Calculated properties

When TeO$_2$ in P$\bar{4}$2$_1$m, tetragonal is calculated with a learned potential, harmonic, at constant volume, on a structure that the potential relaxed and DFT didn't, the harmonic phonon heat capacity at 298 K calculated with a machine-learned potential is 58.2 J/(mol K). As measured, TeO2 (P41212) has a heat capacity of 63.9 J/(mol K) (298 K). When GeSb$_2$O$_5$ in P2$_1$/c, monoclinic is calculated with a learned potential, harmonic, at constant volume, on a structure that the potential relaxed and DFT didn't, the harmonic phonon heat capacity at 298 K calculated with a machine-learned potential is 149.6 J/(mol K). We ran a learned potential, harmonic, at constant volume, on a structure that the potential relaxed and DFT didn't on BaCd$_2$I$_6$ in P2/c, monoclinic and found that its harmonic phonon heat capacity at 298 K calculated with a machine-learned potential is 220.5 J/(mol K). We ran a learned potential, harmonic, at constant volume, on a structure that the potential relaxed and DFT didn't on PbS in P2$_1$3, cubic and found that its harmonic phonon heat capacity at 298 K calculated with a machine-learned potential is 47.8 J/(mol K). In experiments on PbS (Fm-3m), the heat capacity is 49.5 J/(mol K) (298.15 K, evaluated compilation). When K2BrCl in Cmc21 is calculated with a learned potential, harmonic, at constant volume, on a structure that the potential relaxed and DFT didn't, the harmonic phonon heat capacity at 298 K calculated with a machine-learned potential is 97.2 J/(mol K). We ran a learned potential, harmonic, at constant volume, on a structure that the potential relaxed and DFT didn't on NiSb$_2$ in Pa$\bar{3}$, cubic and found that its harmonic phonon heat capacity at 298 K calculated with a machine-learned potential is 71.1 J/(mol K).